Computed values

[PBE0] MnGa4 (Im-3m): spin contribution to the Mn magnetic moment = 2.81 μB; vs experiment: ordered moment = 0.8 μB (for Mn, at 1.5 K, by neutron powder diffraction, on a polycrystal)